Calculated properties

calcium lead manganese chloride (CaPbMnCl6) [P-31c] / HSE / calculated energy band gap 4.7 eV
lead sulfide (PbS) [P2_1/m] / DD-RSH-CAM / calculated energy band gap 1.5 eV; vs experimental value: PbS (phase not stated): band gap = 0.4 eV (298 K, depends on assumed effective masses, p-n junction measurements)
CdI2-type VI2 [P-3m1], -1.5% uniaxial strain along [1-100] / DD-RSH-CAM / calculated energy band gap 4.8 eV
KSbF4 [Pmmn] / HSE / calculated energy band gap 5.7 eV
MgScHf intermetallic, thin film exposing the (100) face, thickness ≈ 8 Å / HSE / calculated energy band gap 0.0 eV
ordered Cd0.25Zn0.75O [P-4m2] / GGA-PBEsol / calculated energy band gap 0.2 eV; vs experimental value: Cd0.25Zn0.75O (alloy, P63mc): band gap = 2.46 eV (film, near-band-edge luminescence)
YPd4In intermetallic [F-43m] / r²SCAN / calculated energy band gap 0.0 eV
Ti6N5 [C2/m], (110) surface, 4.3 Å film / r²SCAN / calculated energy band gap 0.0 eV
Ac3C4 [Cmmm] / r²SCAN / calculated energy band gap 0.0 eV
Hg2PI [Pnma] / HSE06+D3 / calculated energy band gap 2.2 eV
MgPtSi [Pnma] / HSE / calculated energy band gap 0.0 eV; vs experimental value: MgPtSi (phase not stated): band gap = 0 eV (a metal, no gap)
dysprosium manganese oxide (DyMn2O6) [P-31m] / HSE (remark: not the ground state; doubtful: the cell isn't fully relaxed) / calculated energy band gap 1.3 eV